compound & space group & system & theory & remark & result & measured \\
\hline
La$_3$CuO$_6$ & P2/m, No. 10 & - & AM05 & doubtful & CBM effective mass 2.62 m0 & - \\
Mg2Zn17 & R-3m & - & r2SCAN & - & N_3d(E$_F$) of Zn in states/(eV·Zn atom) 0.007 & - \\
CrCo$_2$Ir & Cmcm, No. 63 & - & r2SCAN & - & mean atomic volume 12.2 Å³ per atom & - \\
AlB2-type ZrB$_2$ & - & - & r2SCAN & - & bulk elastic modulus 243 GPa & bulk modulus 240.1 GPa (single crystal, 300 K, rectangular parallelepiped resonance) \\
Y$_3$SbO$_3$ & C2/m, No. 12 & - & r2SCAN shifted to the HSE06 gap & - & calculated energy difference ΔE (absorption onset minus band gap) 0.70 eV; direct-transition absorption onset at α = 10 × 10⁴ cm⁻¹ 1.82 eV; linear absorption coefficient (direct transitions, 589 nm) 13 per μm; theoretical maximum power conversion efficiency of a 0.5 μm thick solar cell from direct absorption 15.0 % & - \\
LaCoSn5 & P4/mmm & - & PBEsol & - & formation energy -0.38 eV atom⁻¹ & - \\
LaCo$_4$Si & Cmmm, No. 65 & - & r2SCAN & - & d ln M/d ln V 1.16; bulk modulus 116 GPa & - \\
RbCu$_2$TaSe$_4$ & Ama2, No. 40 & - & r2SCAN+rVV10 and r2SCAN & signs depend on the cell's orientation & e$_{15}$ component of the piezoelectric stress tensor 0.18 C/m2; e$_{24}$ component of the piezoelectric stress tensor 0.02 C/m2; e$_{31}$ component of the piezoelectric stress tensor 0.04 C/m2; e$_{32}$ component of the piezoelectric stress tensor 0.00 C/m2; e$_{33}$ component of the piezoelectric stress tensor 0.08 C/m2 & - \\
a-Zr$_{0.35}$Ta$_{0.28}$Nb$_{0.27}$Ge$_{0.1}$O$_{2.275}$ & - & - & r2SCAN+rVV10 & a learned potential made the glass & optical dielectric constant 4.42; total static dielectric constant 20.4 & - \\
HfPdCu & I4mm & - & r2SCAN & - & mean atomic volume 15.9 Å³ per atom & - \\
Li$_3$Mn$_2$HfSe$_6$ & C2/m, No. 12 & - & r2SCAN & - & Hf quadrupolar coupling constant C$_Q$ (absolute value) 106 MHz; highest ν$_{NQR}$(Hf) 22.1 MHz & - \\
Bi$_2$O$_2$(TeO$_3$) & Aem2, No. 39 & Te$_{\mathrm{Bi}}$, site 4c at 0.12 0.25 0 & HSE06 & further charges may be stable & transition level ε(0/1+) measured from the VBM 3.13 eV; donor ionization energy (0/1+) 0.01 eV & - \\
enargite-type Cu$_3$PSe$_4$ & - & p-type carriers & r2SCAN + SOC & The undoped crystal's own electrons and holes change the coefficient by 10 μV/K or more up to 10¹⁹ per cm³ at 600 K and up to 10²⁰ at 900 K, and the second set's often at heavier doping and lower temperature too. Those values, of which some even have their sign reversed, hang on the gap, and on giving electrons and holes the same relaxation time. r2SCAN usually makes a gap too narrow. HSE06 gives these bands a gap of 1.02 eV & thermopower S with 1e+18 carriers/cm³ at 300 K 438 μV/K; thermopower S with 1e+19 carriers/cm³ at 300 K 251 μV/K; thermopower S with 1e+20 carriers/cm³ at 300 K 122 μV/K; thermopower S with 1e+21 carriers/cm³ at 300 K 54 μV/K & - \\
TiTaC$_2$ & P4/mmm, No. 123 & C 1s core electrons, reference: graphite, in space group 194 & r2SCAN & - & electron binding energy with the Fermi level taken as zero 282.24 eV; XPS binding energy shift -2.16 eV; initial-state contribution to the core-level shift -0.78 eV; final-state screening contribution to the chemical shift -1.39 eV & - \\
Pt$_2$Si$_3$ & P6$_3$/mmc, No. 194 & (0001) surface plane, half a layer of Si termination above Pt & r2SCAN & - & surface energy γ 1.32 J m⁻² & - \\
Ca$_3$Ag$_2$Ga & P4/mmm, No. 123 & +2% biaxial strain in the (100) plane & HISS & - & calculated energy gap 0.00 eV & - \\